Calculated properties

Within r²SCAN, Al2 Ni1 Rh4 Zn1 (P4/mmm, No. 123) is found to have a cell volume per atom of 13.1 Å³/atom. Within r²SCAN, CeAu3Al7 (R-3c) is found to have an elastic stiffness constant C11 of 182 GPa, an elastic stiffness constant C12 of 73.0 GPa, an elastic stiffness constant C13 of 53.4 GPa, an elastic stiffness constant C33 of 244 GPa, an elastic stiffness constant C44 of 82.2 GPa and an elastic stiffness constant C14 of -2.1 GPa. Within r²SCAN, Pd2 Sn1 Y2 (Immm, No. 71) is found to have an ε″ (interband, 3 eV) of 8.8 and an ε″ (interband, 5 eV) of 8.6. Y3InSe6 (Cmc21) was studied in r2SCAN+rVV10, where its average atomic basin volume of yttrium from Bader analysis equals 15.5 Å³, its average atomic basin volume of indium from Bader analysis equals 20.8 Å³ and its average atomic basin volume of selenium from Bader analysis equals 33.0 Å³. Within r2SCAN+U, CrMoO4 (Cmmm) is found to have a B/G ratio of 1.99, a speed of longitudinal sound waves of 8.52 km/s, a transverse elastic wave velocity v_t of 4.67 km/s, a mean sound speed of 5.21 km/s, a θ_D of 706 K and a κ_L,min of 2.1 W/m-K. Within PET-OMat-S (machine-learned potential), a neutral interstitial H atom (H_{i}) in Ir4 Sn4 Sr3 (I-42m, No. 121) (33-atom cell, chemical potentials of the pure elements) is found to have an E_form of 0.04 eV. Within r2SCAN+rVV10, CdZnMnTe3 (Imm2) is found to have an energy above the convex hull of 18 meV atom⁻¹, an E_coh of 2.85 eV/atom, a density of 5.48 g/cc and a ΔH_f (incl. SOC) of -0.512 eV/atom. Gd2IrO6 (P212121) was studied in r²SCAN, where its abs(m_spin) on Gd (SOC) equals 6.82 μ_B and its abs(m_spin) on Ir (SOC) equals 1.03 μ_B. The (001) surface plane of Bi2 Eu3 F4 S4 (I4/mmm, No. 139) (BiS termination above S) was studied in r2SCAN+rVV10, where its workfunction equals 3.15 eV. Au3 S1 Se3 V1 (R3m, No. 160) was studied in PBEsol+DMFT, where its largest local d moment surviving at long times in the paramagnet equals 0.116 μ_B and its largest instantaneous d-shell magnetic moment equals 1.782 μ_B. Within HSE06, bismuth orthoniobate (C2/c, No. 15) (ε_biax = -0.75% in the (010) plane) is found to have a cell volume per atom of 13.0 Å³/atom. As measured, unstrained BiNbO4 (P-1) has a volume of 13.55 Å³/atom (diffraction). GeVTe3 (P-1) was studied in r2SCAN+rVV10, where its normalized first moment of the occupied Te 5s projected density of states about E_F equals -11.02 eV, its number of electrons in occupied 5p states per Te atom equals 4.3 and its normalized first moment of the occupied Te 5p projected density of states about E_F equals -2.60 eV. Within r²SCAN, Fe2 Ni1 Ti1 (P4/mmm, No. 123) is found to have a Fermi-level DOS projected onto Ti 3d orbitals (per eV per Ti atom) of 0.65, a Fermi-level DOS projected onto Fe 3d orbitals (per eV per Fe atom) of 0.93 and a Fermi-level DOS projected onto Ni 3d orbitals (per eV per Ni atom) of 0.50. Within r²SCAN, Ge3 Pd4 Sc1 Sr2 (P-4m2, No. 115) is found to have an electronic DOS at the Fermi energy of 0.44 per eV per atom. Within r²SCAN, Ba1 Ge1 O6 Pt1 (P312, No. 149) (for T = 600 K) is found to have a lattice thermal conductivity κ_L in the a direction of 2.8 W/m-K, a lattice thermal conductivity κ_l in the b direction of 2.8 W/m-K and a κ_ph ∥ c of 1.4 W/m-K. Within revTPSS, Cr3Si-type V3Ge is found to have a cell volume per atom of 13.2 Å³/atom. In the lab, it shows a volume of 13.65 Å³/atom (diffraction).